SCAN predicts that pyrochlore Ti2Y2O7 has an elastic stiffness constant C33 of 363 GPa, an elastic stiffness constant C44 of 107 GPa and an elastic stiffness constant C66 of 107 GPa. Experimentally, it has a C44 of 97.18 GPa (single crystal, resonant ultrasound spectroscopy).
DFT (r2SCAN) gives trigonal TlKF4 (P3_1) a bulk-to-shear modulus ratio of 2.57, a longitudinal acoustic velocity of 3.89 km/s, a speed of sound (transverse waves) of 1.97 km/s, an average acoustic velocity of 2.21 km/s, a characteristic Debye temperature Θ of 261 K and a lower limit of lattice thermal conductivity of 0.69 W/m·K.
r2SCAN+rVV10 predicts that rhombohedral Sn4InAs5 (R3m) has an As 4s orbital occupancy per atom of 1.6, a centre of gravity of the occupied As 4s states with respect to the top of the valence band of -10.84 eV, an As 4p orbital occupancy per atom of 3.6 and a centre of gravity of the occupied As 4p states with respect to the top of the valence band of -2.92 eV.
r2SCAN+rVV10 gives tetragonal SnHgTl2S4 (I-42m) a centre of gravity of the occupied Sn 5s states with respect to the top of the valence band of -8.65 eV, a Sn 5p orbital occupancy per atom of 2.0, a S 3p orbital occupancy per atom of 4.7 and a centre of gravity of the occupied S 3p states with respect to the top of the valence band of -2.54 eV.
r2SCAN+U gives rhombohedral CrMn3O6 (R-3) (at T = 300 K) a phonon thermal conductivity (κ_ph) of 7.4 W/m·K, a lattice thermal conductivity κ_pure of isotopically pure material of 7.4 W/m·K, a lattice thermal conductivity κ_L for 100 nm grains of 4.4 W/m·K, a lattice thermal diffusivity α_L of 2.4 mm²/s, a volumetric heat capacity at constant volume of 3.06 MJ/(m³ K) and a heat-capacity-weighted anharmonic linewidth (% of frequency) of 1.8.
r2SCAN+rVV10 gives molybdite (MoO3) an a-axis thermal pressure coefficient at 300 K of 1.8 MPa/K, a thermal pressure slope ∂P_th/∂T along b at 300 K of 1.5 MPa/K and a compressive thermal stress along c per unit temperature rise in a fixed cell at 300 K of 1.5 MPa/K.
r2SCAN+rVV10 with HSE06 band edges gives the BaBiO3(001)/Sc2O2S(0001) interface a valence band offset E_v(BaBiO3) − E_v(Sc2O2S) of 0.220 eV and a conduction band offset E_c(BaBiO3) − E_c(Sc2O2S) of -2.43 eV.
DFT (r2SCAN) predicts that triclinic FeSi4P4 (P1) has a slope of the CB edge energy vs. temperature at T = 300 K in a fixed cell of -0.14 meV/K, a fixed-lattice zero-point renormalisation of the conduction band edge of -41 meV and a CBM renormalization at 300 K without thermal expansion of -63 meV.
DFT (r2SCAN) predicts that a-Al0.65Nb0.35Ox (remark: a learned potential made the glass) has an ε_s of 13.074.
hybrid DFT (HSE06) gives trigonal BeBiCsCl6 (P3) a computed energy band gap of 5.01 eV.
DFT (r2SCAN) predicts that rhombohedral Zn3Hg4Te7 (R3m) (R3m-type order, 43% pairs of dissimilar atoms) has a ΔH_f of -0.33 eV per atom.
r2SCAN+U gives the (100) surface of FeAlO(PO4) (P21/c) (ending in Fe over O) a m_loc of the uppermost Fe sites of 3.35 μ_B.